{"compound": "SnLa", "space_group": "Cmmm, no. 65", "system": "Sn-119 Mossbauer data", "method": "r2SCAN meta-GGA", "isomer shift against CaSnO3 or SnO2 (Sn) [mm/s]": 2.05, "quadrupole splitting (Sn) [mm/s]": 1.72, "field gradient Vzz (Sn) [×10²¹ V/m²]": -20.5, "field gradient's asymmetry (Sn)": 0.28}
{"compound": "NdCsF4", "space_group": "P4/mmm, no. 123", "method": "r2SCAN meta-GGA", "mean electron effective mass [electron masses]": 0.82}
{"compound": "a-InGaZnO4", "system": "nickel substituting for zinc (Ni_{Zn})", "method": "HSE06 hybrid DFT", "remark": "this method missed its lab check; a learned potential made the glass", "standard deviation over sites of the vertical level above valence band (charge +1 to 0) [eV]": 0.43, "standard deviation over sites of the vertical level above valence band (charge 0 to +1) [eV]": 0.21}
{"compound": "ZnSrPF", "space_group": "P4/nmm, no. 129", "method": "HSE06 with spin–orbit coupling", "undoped conductivity over relaxation time (a, 900 K) [×10¹⁸ per Ω m s]": 0.00046, "undoped conductivity over relaxation time (c, 900 K) [×10¹⁸ per Ω m s]": 2e-05}
{"compound": "Pb4Po3I2", "space_group": "C2/m, no. 12", "method": "r2SCAN+rVV10", "energy above hull [meV/atom]": 21, "cohesive energy [eV/atom]": 2.96, "density [g/cm³]": 8.09, "formation energy with spin-orbit coupling [eV/atom]": -0.337}
{"compound": "P213 RhSi(100) on Pm-3m BaSnO3(100)", "method": "r2SCAN+rVV10 with HSE06 band edges", "remark": "this method failed a lab check: a barrier's change between two metals on one substrate", "electron barrier [eV]": -0.115, "hole barrier [eV]": 2.70}
{"compound": "Bi2GeO5", "space_group": "Cmc21", "method": "HSE06 hybrid DFT", "theoretical least direct gap [eV]": 3.86, "theoretical band gap with spin-orbit coupling [eV]": 3.48, "measured": "Bi2GeO5 (orthorhombic, Cmc21): optical gap 3.35 eV (powder, nanostructure, from absorption edge near 370 nm, nanosheet microflowers, UV-vis diffuse reflectance)"}
{"compound": "Sn4AuCuZrHf", "space_group": "Pmm2, no. 25", "method": "vdW-DF3-opt2", "density of states within about 0.2 eV of the Fermi level [states/eV per atom]": 0.487}
{"compound": "Sn2MgBr6", "space_group": "C2/m, no. 12", "method": "r2SCAN+rVV10", "electrons per atom (filled shells, Sn 5s)": 1.9, "band centre from the valence band top (filled shells, Sn 5s) [eV]": -4.87, "electrons per atom (filled shells, Sn 5p)": 1.5, "electrons per atom (filled shells, Br 4p)": 5.5, "band centre from the valence band top (filled shells, Br 4p) [eV]": -2.25}
{"compound": "Cu2RbF7", "space_group": "C2/c, no. 15", "method": "r2SCAN meta-GGA", "mean Bader charge (Rb) [e]": 0.94, "mean Bader charge (Cu) [e]": 1.61, "mean Bader charge (F) [e]": -0.59}
{"compound": "SnNi4Sc", "space_group": "F-43m, no. 216", "method": "r2SCAN meta-GGA", "root mean square Fermi speed [×10⁶ m/s]": 0.27, "coupling weighted logarithmic mean phonon energy [meV]": 13, "coupling weighted root mean square phonon energy [meV]": 18, "lambda times mean square phonon energy [meV²]": 120, "phonon energy below which half of lambda lies [meV]": 12, "highest phonon energy [meV]": 43}
{"compound": "Ti4ZnC2Bi", "space_group": "P-6m2, no. 187", "method": "r2SCAN meta-GGA", "shear modulus [GPa]": 75.1, "Young's modulus [GPa]": 188, "Poisson ratio": 0.25, "density [g/cm³]": 6.87, "hydrostatic bulk modulus [GPa]": 124, "universal anisotropy index": 0.19}
{"compound": "paraguanajuatite (bismuth(III) selenide)", "method": "vdW-DF-cx", "formation energy [eV per atom]": -0.4, "measured": "formation enthalpy -33.45 kcal/mol (298 K, thermochemical measurement)"}
{"compound": "In2TeSe2", "space_group": "C2/m, no. 12", "method": "r2SCAN+rVV10 shifted to the HSE06 gap", "theoretical onset above band gap [eV]": 0.27, "onset of direct absorption at 10 per μm [eV]": 1.87, "direct absorption at 589 nm [per μm]": 14, "efficiency of an ideal solar cell 0.5 μm thick by direct absorption [%]": 22.9}
{"compound": "RuTlKBr6", "space_group": "P-31c, no. 163", "method": "r2SCAN+rVV10", "quadrupole coupling size (Br) [MHz]": 227, "highest NQR line (Br) [MHz]": 119}
{"compound": "V5CuBiAg5Cs12Te24", "space_group": "F222, no. 22", "method": "HSE06 hybrid DFT", "theoretical band gap with spin-orbit coupling [eV]": 0.72}
{"compound": "InTa3O9", "space_group": "P21/m", "system": "holes", "method": "r2SCAN with spin–orbit coupling", "Seebeck coefficient at 300 K (doping 1e+18 per cm³) [μV/K]": 713, "Seebeck coefficient at 300 K (doping 1e+19 per cm³) [μV/K]": 516, "Seebeck coefficient at 300 K (doping 1e+20 per cm³) [μV/K]": 325, "Seebeck coefficient at 300 K (doping 1e+21 per cm³) [μV/K]": 157}
{"compound": "LiGeNO", "space_group": "Pmmn, no. 59", "method": "r2SCAN+D3(BJ)", "mean electronic relative permittivity": 4.731, "long-wavelength refractive index (mean over directions)": 2.175}
{"compound": "InSbP4O14", "space_group": "Pna21, no. 33", "method": "r2SCAN meta-GGA", "elastic constant (C44) [GPa]": 44.7, "elastic constant (C55) [GPa]": 45.8, "elastic constant (C66) [GPa]": 40.3}
{"compound": "Mo5Hf", "space_group": "Cmmm, no. 65", "system": "using the VMo5 cell parameters", "method": "WC", "density of states within about 0.2 eV of the Fermi level [states/eV per atom]": 0.453}
{"compound": "PbPd3", "space_group": "Pm-3m, no. 221", "method": "r2SCAN+rVV10", "volume [Å³ per atom]": 17, "measured": "volume 16.16 Å³/atom (diffraction)"}
{"compound": "Sn2In2Rh3", "space_group": "R-3m, no. 166", "method": "r2SCAN meta-GGA", "bulk modulus [GPa]": 135}
{"compound": "PtBaTe", "space_group": "P63/mmc, no. 194", "system": "T = 300 K", "method": "r2SCAN+rVV10", "remark": "metallic, and in good metals electrons carry most of the heat; the lattice part leaves out scattering by electrons, so may be too high", "lattice thermal conductivity [W/(m K)]": 2.2, "isotopically pure lattice thermal conductivity [W/(m K)]": 2.2, "lattice thermal conductivity in 100 nm grains [W/(m K)]": 1.5, "lattice thermal diffusivity [mm²/s]": 1.5, "isochoric heat capacity [MJ/(m³ K)]": 1.42, "heat capacity weighted anharmonic linewidth percent of frequency": 2.6}
{"compound": "orthorhombic potassium thioantimonate", "method": "BEEF-vdW", "volume [Å³ per atom]": 31, "measured": "volume 29.12 Å³/atom (diffraction)"}
{"compound": "HgCrNpO6", "space_group": "C2/c", "method": "r2SCAN meta-GGA", "hole mass (at 21° from [101]) [m_e]": 1.1, "hole mass (along b) [m_e]": 3.2, "hole mass (at 11° from [10−1]) [m_e]": 5.0}
{"compound": "Ca4TeSeF4", "space_group": "Cmmm, no. 65", "system": "+3% biaxial strain in (001), no Poisson relaxation", "method": "HSE06 hybrid DFT", "lowest optical phonon at the zone centre (negative if imaginary) [cm⁻¹]": 35.91}
{"compound": "SrSnAs2O8", "space_group": "C2/m, no. 12", "method": "r2SCAN meta-GGA", "elastic constant (C46) [GPa]": -14.2}
{"compound": "Pt3Pd2Ti3", "space_group": "Immm, no. 71", "method": "r2SCAN meta-GGA", "reflectance (450 nm) [%]": 52, "reflectance (550 nm) [%]": 51, "reflectance (633 nm) [%]": 51, "reflectance (650 nm) [%]": 52}
{"compound": "TiBa2S4", "space_group": "P21/m, no. 11", "system": "N_S center, 4f (-0.01, 0.01, 0.72), growth limit minimizing the defect's ΔH_f", "method": "r2SCAN+rVV10 with HSE06 band edges", "formation energy with Fermi level at valence band top (charge +3) [eV]": 2.56, "formation energy with Fermi level at valence band top (charge +2) [eV]": 1.96, "formation energy with Fermi level at valence band top (charge +1) [eV]": 2.17, "formation energy with Fermi level at valence band top (charge 0) [eV]": 3.33, "formation energy with Fermi level at valence band top (charge -1) [eV]": 4.22}
{"compound": "Y3LiNiCuAl3", "space_group": "P-6", "method": "DFT (PBEsol)", "lowest optical phonon at the zone centre (negative if imaginary) [cm⁻¹]": 110.2, "resistivity from phonons at 300 K (in the basal plane) [μΩ cm]": 64.07, "resistivity from phonons at 300 K (along c) [μΩ cm]": 42.74, "electron-phonon coupling constant λ": 0.417, "electrons' mean free path at 300 K [nm]": 3.395}
{"compound": "SnBe2SiAs4", "space_group": "I-4, no. 82", "system": "mobile electrons", "method": "r2SCAN with spin–orbit coupling", "remark": "The undoped crystal's own electrons and holes change the coefficient by 10 μV/K or more up to 10¹⁸ per cm³ at 900 K, and the second set's often at heavier doping and lower temperature too. Those values hang on the gap, and on giving electrons and holes the same relaxation time. r2SCAN usually makes a gap too narrow. HSE06 gives these bands a gap of 1.20 eV", "highest power factor over relaxation time (with a coefficient of at least 100 microvolt per K, 300 K) [×10¹⁰ W/(m K² s)]": 2.5, "highest power factor over relaxation time (with a coefficient of at least 100 microvolt per K, 600 K) [×10¹⁰ W/(m K² s)]": 11}
{"compound": "YMg5", "space_group": "P6/mmm", "method": "r2SCAN meta-GGA", "field gradient Vzz (Y) [×10²¹ V/m²]": 2.58, "field gradient's asymmetry (Y)": 0.00}